Calculated properties

Calculations on Cs3Cu2Br5 in P21/m with HSE yield a calculated minimum direct band gap of 3.64 eV.

With GGA-PBEsol, we obtain for CaMg2Sb2 in P-3m1 a frequency of the lowest Γ-point optical mode (negative values denote imaginary frequencies) of 77.63 1/cm, an average κL at 300 K of 4.925 W/m·K, a κL (⊥ c, 300 K) of 4.930 W/m·K, a lattice thermal conductivity in the c direction at 300 K of 4.914 W/m·K and an average lattice thermal conductivity of the isotopically pure crystal at 300 K of 4.979 W/m·K. Experiment gives it a thermal conductivity of 4.55 W/(m K) (polycrystal, 295 K, laser flash).

With r²SCAN, we obtain for Lu₂Zr₃O₉ in #2 a volume per atom of 12.1 Å^3/atom.

With r²SCAN+rVV10, we obtain for Cs₂NaSmCl₆ in #225 (remark: 4f levels left out) a calculated Eg of 5.52 eV. When Cs2NaSmCl6 (Fm-3m) is measured, the optical gap is 4.71 eV (nanostructure, UV-vis absorption).

Calculations on InGa5As6 in P3m1 (-3% uniaxial strain along [0001]) with r²SCAN yield a strain energy Es of 10.25 meV atom⁻¹ and a longitudinal stress in uniaxial tension (+) or compression (−) of -4.657 GPa.

With r²SCAN, we obtain for PbSnBi₂ in #166 an E_f of 0.08 eV per atom.

Calculations on NaCaCrF₆ in #163 with r²SCAN+U (remark: the magnetic order is undecided) yield a maximum magnetic moment on an individual atom of 2.41 μ_B, a Js of 0.29 T and a min(E_non-FM) − EFM of 0.0 meV per magnetic atom.

With HSE, we obtain for Li2ZnSe2 in P2/m a calculated Eg of 2.86 eV.

With r²SCAN, we obtain for HfPdGa₅ in #123 a ρ of 8.77 g/cm3, a cohesive energy of the solid of 3.90 eV per atom and a D(EF) of 0.30 per eV per atom.

With r²SCAN, we obtain for KCu₄Se₄ in #65 a volume per atom of 23.6 Å^3/atom.

Calculations on K2TcCl6 in Fm-3m with r²SCAN+rVV10 yield a calculated Eg of 1.85 eV.

With LDA, we obtain for Heusler YAu2In in Fm-3m a volume per atom of 19.7 Å^3/atom. Measurements on YAu2In (Fm-3m) find a volume of 20.58 Å³/atom (diffraction).